Calculated properties

Calculations on triclinic C11H16Cl2HgN4 in P-1, triclinic with r²SCAN + spin-orbit coupling yield a r2SCAN gap with the coupling of 3.84 eV.
With r²SCAN + spin-orbit coupling, we obtain for rhombohedral AuCsIRb in R3m, rhombohedral a r2SCAN gap with the coupling of 3.25 eV.
Calculations on tetragonal FrK2Po4Ta in I-42m, tetragonal with r²SCAN + spin-orbit coupling yield a r2SCAN gap with the coupling of 0.85 eV.
Calculations on tetragonal As2PRbZn4 in P4/mmm, tetragonal with r²SCAN + spin-orbit coupling yield a r2SCAN gap with the coupling of 0.10 eV.
With r²SCAN + spin-orbit coupling, we obtain for cubic C3Sc4 in I-43d, cubic a r2SCAN gap with the coupling of 0.58 eV.
With r²SCAN + spin-orbit coupling, we obtain for rhombohedral Br8Li3Na5 in R-3m, rhombohedral a r2SCAN gap with the coupling of 5.03 eV.
Calculations on Ca6Pb2NCl in Fm-3m with r²SCAN + spin-orbit coupling yield a r2SCAN gap with the coupling of 0.00 eV.
Calculations on monoclinic AgCaScTe3 in C2/m, monoclinic with r²SCAN + spin-orbit coupling yield a r2SCAN gap with the coupling of 0.22 eV.
With r²SCAN + spin-orbit coupling, we obtain for tetragonal Ag4S4Ti in I-42m, tetragonal a r2SCAN gap with the coupling of 1.41 eV.
With r²SCAN + spin-orbit coupling, we obtain for triclinic B2BaGeS6 in P1, triclinic a r2SCAN gap with the coupling of 2.88 eV.
Calculations on triclinic KO2Sn in P-1, triclinic with r²SCAN + spin-orbit coupling yield a r2SCAN gap with the coupling of 2.99 eV.
Calculations on Ruddlesden-Popper Ca3O7Ti2 with r²SCAN + spin-orbit coupling yield a r2SCAN gap with the coupling of 2.90 eV. Experimentally, Ca3O7Ti2 (Cmc21) has a band gap of 3.94 eV (single crystal, 300 K, optical absorption).
Calculations on orthorhombic AsSi in Cmc21, orthorhombic with r²SCAN + spin-orbit coupling yield a r2SCAN gap with the coupling of 1.51 eV. Experiment gives AsSi (C2/m) a band gap of 1.45 eV (powder, diffuse reflectance).
Calculations on double perovskite Ba2BiO6Y with r²SCAN + spin-orbit coupling yield a r2SCAN gap with the coupling of 2.85 eV.
With r²SCAN + spin-orbit coupling, we obtain for monoclinic C2H8ClNS in P21/c, monoclinic a r2SCAN gap with the coupling of 5.16 eV.
With r²SCAN + spin-orbit coupling, we obtain for monoclinic BaHISe in C2/m, monoclinic a r2SCAN gap with the coupling of 3.64 eV.